| composition | cell volume, experimental |
|---|---|
| RbScB4H16 (Pbcm, 88 atoms per cell, 293 K, diffraction) | 962 Å³, or 10.93 Å³ per atom |
| CsFeBP2HO9 (P21/c, 60 atoms per cell, 293 K, diffraction) | 769 Å³, or 12.82 Å³ per atom |
| Be2C (CaF2 type, Fm-3m, Z = 4) | 81.75 Å³, or 6.81 Å³ per atom |
| La4B4Br5 (C2/m, Z = 4, diffraction) | 1332 Å³, or 25.61 Å³ per atom |